| Element | First ionization energy (eV) |
|---|---|
| oxygen | 13.62 |
| radon | 10.75 |
| lead | 7.42 |
| platinum | 8.96 |
| rhenium | 7.83 |
| hafnium | 6.83 |